PBEsol, on the structure from r2SCAN, of the electrons alone, at long wavelengths predicts that RbLiHfSe3 [Cmcm] has a refractive index calculated with the PBEsol functional of 2.704 and a Δn (PBEsol) of 0.853. LDA predicts that AuCu3-type YIn3 [Pm-3m, No. 221] (under an applied pressure of 6 GPa) has a volume per atom of 21.4 Å^3/atom. In the lab, YIn3 (Pm-3m) at ambient pressure shows a volume of 24.33 Å³/atom (diffraction). r2SCAN predicts that CaRhGeH [P4/nmm, No. 129] has a theoretical density of 5.57 g/cm3, an E_compound − E_competing phases of 25 meV atom⁻¹, an E_coh of 4.20 eV/atom and an electronic DOS g(EF) of 0.19 per eV per atom. r2SCAN gives NbVNi2B2 [P21/m, No. 11] a compression modulus of 273 GPa.